First-principles data

We ran r2SCAN on the Hf2Ni/6H-SiC(000-1) interface and found that its interface energy is 0.72 J/m².
When intermetallic Pt2TlBi in P-6m2, no. 187 is calculated with rev-vdW-DF2, the net magnetic moment is 0.00 μB per atom.
When Cr2GeVTe6 in R3 is calculated with r²SCAN+rVV10, the resistivity times mean free path along worst axis is 72.9 ×10⁻¹⁶ Ω m² and the spin polarisation of current is -22 %.
Experimentally, unstrained Mg3V2O8 (Cmce) has a static permittivity of 9.59 (polycrystal, microwave measurement at 13.69 GHz). We ran PBEsol on the magnesium vanadium oxide Mg3V2O8 in Cmce, no. 64 ((001) biaxial strain, ε = +0.5%) and found that its static dielectric constant is 9.6.
We ran r2SCAN on Sc3GeN in P4/mbm, no. 127 and found that its states at the Fermi level is 0.56 per eV per atom.
We ran r²SCAN+U on MnSe2O5 in Pbcn, no. 60 and found that its bulk over shear modulus is 2.14, its longitudinal sound speed is 4.75 km/s, its transverse sound speed is 2.55 km/s, its mean sound speed is 2.84 km/s, its Debye temperature is 348 K and its minimum lattice thermal conductivity is 0.93 W/(m K).
We ran r2SCAN on the sodium lanthanum cadmium oxide NaLaCd2O4 in I4/mmm, no. 139 and found that its energy above hull is 34 meV/atom, its cohesive energy is 4.35 eV/atom and its density is 6.68 g/cm³.
We ran r²SCAN+U on CoFeGe2O6 in C2/c (at 300 K) and found that its lattice thermal conductivity within one 100 nm grain (a) is 4.5 W/(m K), its lattice thermal conductivity within one 100 nm grain (b) is 4.1 W/(m K) and its lattice thermal conductivity within one 100 nm grain (c) is 6.5 W/(m K).
When intermetallic Co3FeAl4 in P4/mmm, no. 123 is calculated with MACE-MPA-0 (machine-learned potential), the volume is 11.6 Å³ per atom.
When intermetallic HfNbCr in Imma, no. 74 is calculated with r2SCAN, the elastic constant (C44) is 49.2 GPa, the elastic constant (C55) is 40.0 GPa and the elastic constant (C66) is 58.3 GPa.
We ran HSE06 + spin-orbit coupling on Ge/In0.0625Ga0.9375As0.6875P0.3125 on GaAs(110) and found that its hole barrier from the first layer into the second is 0.676 eV, its computed first layer's gap is 0.711 eV and its computed second layer's gap is 1.451 eV.
When LiSm3SiSe4S3 in P63 is calculated with HSE06, the density is 5.53 g/cm³ and the energy above competing phases is -24 meV/atom.
We ran HSE06+D3 on ZrAsS in Immm, no. 71 and found that its computed band gap is 0.00 eV.
When MgHgS2 in P-4m2 (at 300 K) is calculated with r2SCAN, the frequency below which heat is carried in 100 nm grains (50%) is 98 cm-1 and the frequency below which heat is carried in 100 nm grains (90%) is 186 cm-1.
When HfPtSi in Pnma is calculated with r2SCAN, the resistivity times mean free path along worst axis is 206 ×10⁻¹⁶ Ω m².
When the zirconium oxide Zr2O in P-3m1, no. 164 is calculated with PBEsol, the volume is 15.7 Å³ per atom.
We ran r²SCAN+U on the thallium chromium fluoride TlCrF4 in C2/c, no. 15 and found that its electrons per atom (filled shells, F 2p) is 5.6 and its band centre from the valence band top (filled shells, F 2p) is -3.73 eV.
We ran r²SCAN + spin-orbit coupling on Fe3NiRh12 in P4/mmm and found that its spin magnetisation is 0.38 T.
We ran r2SCAN on the strontium thorium plutonium nitride Sr4Th3PuN8 in R-3m, no. 166 and found that its mean Bader charge (Sr) is 1.44 e, its mean Bader charge (Th) is 2.33 e, its mean Bader charge (Pu) is 2.03 e and its mean Bader charge (N) is -1.85 e.
We ran r2SCAN on intermetallic Mg3Rh4Sn in R-3m, no. 166 and found that its colour CIELAB (L*) is 78, its colour CIELAB (a*) is 0.00, its colour CIELAB (b*) is 2 and its colour CIELAB (C*) is 2.
When intermetallic MgRhBi in F-43m, no. 216 is calculated with r2SCAN, the computed band gap is 0.00 eV.
We ran r2SCAN on Pd6Ag2BP in R-3, no. 148 and found that its mean Bader basin volume (Pd) is 16.4 Å³, its mean Bader basin volume (Ag) is 17.0 Å³, its mean Bader basin volume (B) is 6.2 Å³ and its mean Bader basin volume (P) is 13.2 Å³.
We ran PBEsol+DMFT on intermetallic MnCo2Al4 in P4/mmm, no. 123 (remark: not the ground state) and found that its largest lasting moment of a d shell in the paramagnet is 1.536 μB, its largest instantaneous moment of a d shell is 2.306 μB and its mass enhancement of the quasiparticles is 2.691.
We ran r²SCAN+rVV10 on Te5O4F22 in I41/a, no. 88 and found that its formation energy is -2.01 eV per atom.